Co2B (I4/mcm)
functional: r²SCAN0
spin moment at the Co site: 2.08 μB
experimental value: ordered moment 0.81 μB (single crystal, for Co, magnetometry)